Calculations on Y3CrB7 [Cmcm] with r²SCAN yield a modulus of rigidity (G) of 151 GPa, an elastic modulus (E) of 348 GPa, a negative ratio of transverse to axial strain of 0.15, a theoretical density of 5.12 g cm⁻³, a hydrostatic bulk modulus of 165 GPa and an A^U of 0.06.

Calculations on Cl₂Hg₂P [C2/m] with r2SCAN+rVV10 yield a Hg 5d orbital occupancy per atom of 9.9, a mercury 5d band centre (filled states only, valence band top at zero) of -6.08 eV, a P 3p orbital occupancy per atom of 3.8, a Cl 3p orbital occupancy per atom of 5.7 and a chlorine 3p band centre (filled states only, valence band top at zero) of -1.93 eV.

Calculations on zirconium monotelluride [P4/nmm] with r2SCAN+rVV10 yield an ε1 at 633 nm of 6.0 and an imaginary part of the dielectric function at 633 nm of 13.

Calculations on LiPbRhTi [F4̄3m] (at the lattice parameters of LiZrRhPb) with PBEsol yield a lowest ω_opt(Γ) (< 0 if imaginary) of 139.7 cm^-1 and a birefringence (ne − no) of 0.000.

Calculations on the LaSi–3C-SiC(110) interface with r²SCAN yield a specific interfacial energy of 1.98 J/m^2.

Calculations on a-Ga₀.₄₁Sn₀.₃₈Zn₀.₂₁O₁.₅₉ with r2SCAN+rVV10 (remark: a learned potential made the glass) yield a harmonic specific heat at 100 K of 0.183 J/(g K), a harmonic specific heat at 150 K of 0.272 J/(g K), a harmonic specific heat at 200 K of 0.341 J/(g K), a harmonic specific heat at 250 K of 0.394 J/(g K), a harmonic specific heat at 300 K of 0.432 J/(g K) and a harmonic specific heat at 400 K of 0.482 J/(g K).

Calculations on AgBiCl₄ [C2/c] with r2SCAN shifted to the HSE06 gap+SOC yield a direct absorption onset at α = 1 μm⁻¹ of 3.16 eV, a calculated E_onset − Eg of 0.03 eV, a direct absorption onset at α = 10 μm⁻¹ of 3.35 eV, a coefficient of direct absorption for 589 nm light of 0.00 per μm and a theoretical maximum power conversion efficiency of a 0.5 μm thick solar cell from direct absorption of 3.0 %.

With r²SCAN, we obtain for CaGaPd₄Zn₂ [R3̄m] an absolute value of eQV_zz/h at the zinc nucleus of 14.3 MHz, a position of the highest-frequency peak in the zinc NQR spectrum of 4.30 MHz, a main component Vzz of the EFG tensor at Ga of -2.71 ×10²¹ V/m², a quadrupole asymmetry parameter for gallium of 0.00, an absolute value of eQV_zz/h at the gallium nucleus of 11.2 MHz and a position of the highest-frequency peak in the gallium NQR spectrum of 5.60 MHz.

Calculations on AsSY [Pnma] with r2SCAN+SOC (remark: The undoped crystal's own electrons and holes change the coefficient by 10 μV/K or more up to 10¹⁹ per cm³ at 300 K, up to 10¹⁹ at 600 K and up to 10²⁰ at 900 K, and the second set's often at heavier doping and lower temperature too. Those values, of which some even have their sign reversed, hang on the gap, and on giving electrons and holes the same relaxation time. r2SCAN usually makes a gap too narrow) yield an intrinsic S at T = 300 K (DOS scattering model) of 141 uV/K, an intrinsic S at T = 600 K (DOS scattering model) of 92 uV/K and an intrinsic S at T = 900 K (DOS scattering model) of 58 uV/K.

With r²SCAN, we obtain for F₁₄Mg₄Na₂Ti [C2/m] a theoretical density of 3.03 g cm⁻³ and a crystal binding energy relative to isolated atoms of 4.87 eV/atom.

Calculations on Mn₈NbZr₃ [Cm] with r²SCAN yield a total magnetic moment per atom of 0.4 μ_B/atom.

Calculations on SnMg3O4 [P-4m2] with PBEsol yield a calculated minimum vertical band gap of 0.400 eV.

With r2SCAN with HSE06 band edges, we obtain for Ni on Mg's site in La2MgNiO6 [R-3] a number of unpaired electrons (q = +1) of 3 and a number of unpaired electrons (q = 0) of 2.

Calculations on Sr10Cu5W2Mo3O30 [P-1] with r2SCAN+U yield a volume of 12 Å³/atom.

Calculations on C₆Ti₅Zr [P3̄m1] with r²SCAN yield a room-temperature resistivity of 15 μΩ-cm.

Calculations on iron monosilicide [R3̄m] with PBEsol+DMFT yield a max. long-lived d moment (PM state) of 0.114 μ_B, a largest instantaneous d-shell moment m_inst of 1.552 μ_B and a m*/m_band of 1.291.

Calculations on InGa5As3Sb3 [Pm] with r²SCAN yield a cell parameter a of 7.337 Å, a b lattice parameter of 4.223 Å and a unit cell dimension c of 10.38 Å.

Calculations on ScTlSe2 [R-3m] with r²SCAN yield a cell parameter a of 3.962 Å, a unit cell dimension c of 23.13 Å, a theoretical density of 6.451 g cm⁻³ and a mean distance to the closest neighbouring atom of 2.872 Å. When ScTlSe2 (R-3m) is measured, a = 3.937, c = 23.194 Å (powder).

Calculations on In₂MgS₂Se₂ [C2] with r²SCAN yield a ΔEf of -1.0 eV/atom.

With r²SCAN, we obtain for C₁₃Hf₁₁Sc₃ [R3m] (remark: the magnetic order is undecided) a max. atomic moment of 0.09 μ_B, a saturation magnetic polarisation Js of 0.02 T and a Fermi-level spin polarization magnitude of 18 %.

Calculations on Ge₂La₂Se [R3̄m] with PET-OMAD-S (machine-learned potential) yield a lowest ω_opt(Γ) (< 0 if imaginary) of 80.71 cm^-1.

Calculations on the (101̄4) surface of AgO₁₂P₃Sn₂ [R3̄c] (terminated by O over O and Sn, from the bulk band edges) with HSE06 yield a surface electron affinity (EA) of 4.0 eV.

With r2SCAN+rVV10, we obtain for BaGa₂Te₄ [P4/nbm] a hole effective mass in the ab plane of 0.82 m_0 and a c-axis hole effective mass of 0.62 m_0.

Calculations on the Zr₃Ga₂–AlSb(001) interface with r²SCAN yield a specific interfacial energy of 0.33 J/m^2.